## BiHg2F5 (Amm2)
optB86b-vdW results
atomic volume: 17.1 Å³ per atom

## zinc blende ZnS, uniaxial strain ε = +2% along [110]
PBE+D3 results
atomic volume: 19.5 Å³ per atom
lab value: unstrained ZnS (F-43m): volume 20.51 Å³/atom (diffraction)

## AlBe2NaO4 (P-3m1, #164)
r²SCAN results
atomic volume: 8.2 Å³ per atom

## YRh5 (P6/mmm)
r²SCAN results
atomic volume: 16.6 Å³ per atom
lab value: volume 16.38 Å³/atom (diffraction)

## TaPbS2 (P63/mmc, #194)
r²SCAN results
atomic volume: 21.9 Å³ per atom

## GeSiP2N6 (C2/c)
r²SCAN results
atomic volume: 8.8 Å³ per atom

## PtTe2 (P-3m1)
PET-OMAD-S (machine-learned potential) results
atomic volume: 24.5 Å³ per atom
lab value: volume 24.43 Å³/atom (diffraction)

## Hf3BPb (Pm-3m, #221)
r²SCAN results
atomic volume: 19.4 Å³ per atom

## PtBr4 (P21/c, #14)
r2SCAN+rVV10 results
atomic volume: 28.2 Å³ per atom

## NaB3O5 (Cc)
GGA-PBE results
atomic volume: 10.6 Å³ per atom
lab value: NaB3O5 (P21/c): volume 11.12 Å³/atom (diffraction)

## Sc2BC2 (I4/mmm, #139)
r²SCAN results
atomic volume: 11.8 Å³ per atom

## Ca2Si (Fm-3m, #225)
PET-MAD-S 1.6 (machine-learned potential) results
atomic volume: 30.5 Å³ per atom

## CsCl-type GaRu, under 1.5 GPa pressure
LDA results
atomic volume: 13.0 Å³ per atom
lab value: GaRu (Pm-3m) at ambient pressure: volume 13.64 Å³/atom (diffraction)

## TlHg (Pm-3m, #221)
r²SCAN results
atomic volume: 28.2 Å³ per atom
lab value: volume 25.64 Å³/atom (diffraction)

## α-BeSO4
SevenNet-l3i5 (machine-learned potential) results
atomic volume: 12.4 Å³ per atom
lab value: volume 11.59 Å³/atom (diffraction)

## Ga2Cu2Se3S (C2, #5)
r2SCAN+rVV10 results
atomic volume: 20.7 Å³ per atom

## Ag (Fm-3m)
EAM (force field) results
atomic volume: 17.1 Å³ per atom
lab value: volume 17.06 Å³/atom (diffraction)

## Co3HfSi2 (P6/mmm, #191)
GGA-PBE results
atomic volume: 12.7 Å³ per atom

## fergusonite NbLaO4, under 12 GPa pressure
GGA-PBE results
atomic volume: 13.0 Å³ per atom
lab value: NbLaO4 (C2/c) at ambient pressure: volume 13.85 Å³/atom (diffraction)

## CuLi2KSe2 (P4/nmm, #129)
r²SCAN results
atomic volume: 20.2 Å³ per atom

## SnBr2 (P-3m1)
r2SCAN+rVV10 results
atomic volume: 33.8 Å³ per atom

## Zn2CaF6 (P63/mcm, #193)
r²SCAN results
atomic volume: 13.1 Å³ per atom

## HfSe (P63/mmc, #194)
GGA-PBE results
atomic volume: 19.4 Å³ per atom

## PtGe (P63/mmc, #194)
PBEsol+SOC results
atomic volume: 16.9 Å³ per atom
lab value: PtGe (Pnma): volume 16.08 Å³/atom (diffraction)